Calculated properties

Na2O in Fm-3m, at 2.5 GPa / PET-OMAD-S (machine-learned potential) / V/N: 13.5 Å3/atom [measured: Na2O (Fm-3m) at ambient pressure: volume 14.25 Å³/atom (diffraction)]